Calculated properties

formula & symmetry & method & volume [Å³/atom] & experiment \\
\hline
monoclinic Mg$_4$Co$_3$Al$_2$Sn$_3$O$_{16}$ & Cm & r2SCAN+U & 11.2 & - \\
tetragonal Nb$_4$N$_5$ & I$\bar{4}$m2 & r2SCAN & 10.5 & Nb4N5 (I4/m): volume 11.28 Å³/atom (diffraction) \\